- Pd13Si2 (P-1), Si-site Ge, 1 in 4: DFT-PBEsol ΔE_sub 0.7 eV
- plattnerite (O2Pb): DFT (r2SCAN) (remark: without LO-TO splitting) highest phonon wavenumber at q = 0 (without LO–TO splitting) 640 1/cm [experimental value: highest zone-centre phonon = 653 cm⁻¹ (Raman)]
- MnNb3S6 (P6322): DFT (r2SCAN) d ln M/d ln V 0.37, modulus of hydrostatic compression 70.5 GPa
- CdNO2Ta (P4mm): DFT (r2SCAN) directionally averaged hole effective mass (harmonic mean) 1.205 m0